DFT results

- tetragonal EuAgSeF (P4/nmm), under uniaxial strain of +2% in the [110] direction: DFT-r2SCAN minimum optical phonon frequency ω_min at the Γ point (imaginary modes negative) 40.52 1/cm
- C16H8F4I2N2O2 (P-1): r2SCAN+D4 atomic volume 13 Å³/atom; vs expt.: volume 12.67 Å³/atom (90 K, diffraction)
- rhombohedral SrHgF6 (R-3m): DFT-r2SCAN Bader volume averaged over Sr sites 16.7 Å3, Bader volume averaged over Hg sites 14.5 Å3, Bader volume averaged over F sites 13.6 Å3
- Mg7Bi3N2 (Cmmm): r2SCAN+rVV10 crystallographic density D_x 5.89 g/cm³
- orthorhombic Ca3Rh (Cmcm): r2SCAN+rVV10 density of electronic states at ε_F 0.60 per eV per atom
- Ruddlesden–Popper K2SrTa2O7, 12 GPa: PET-OMAD-S (machine-learned potential) atomic volume 13 Å³/atom; vs expt.: K2SrTa2O7 (I4/mmm) at ambient pressure: volume 14.42 Å³/atom (diffraction)
- monoclinic K2Pd(CN)4 (P21/c): DFT-HSE06 optical permittivity ε_opt 2.32, optical index n 1.52, optical birefringence 0.204, below-bandgap Fresnel reflectance 0.043, electronic polarizability volume 16.3 Å³ per formula unit
- C5H10N2Se2 (C2/c): HSE06+BSE binding energy of the first direct exciton 1.503 eV
- monoclinic Y6Bi5Te (C2/m), (010) surface plane, 13.2 Å thick film: DFT-HSE06 average DOS within approximately ±0.2 eV of the Fermi level 0.274 states/eV per atom
- hexagonal MgCuSn (P-6m2): r2SCAN+rVV10 calculated band gap 0.0 eV
- monoclinic La3Pd2Au4 (C2/m): DFT-r2SCAN width of the energy range where the principal components of Re ε differ in sign 0.00 eV, average interband contribution to Im(ε) in the 800–2500 nm range 28
- cubic ZnSe, zinc-on-selenium antisite defect, in the growth limit that most favours this defect: r2SCAN with HSE06 band edges defect formation energy ΔH_D,q (q = +2, E_F = E_V) 0.13 eV, defect formation energy ΔH_D,q (q = +1, E_F = E_V) 1.36 eV, defect formation energy ΔH_D,q (q = 0, E_F = E_V) 2.89 eV, defect formation energy ΔH_D,q (q = -1, E_F = E_V) 5.02 eV, defect formation energy ΔH_D,q (q = -2, E_F = E_V) 7.75 eV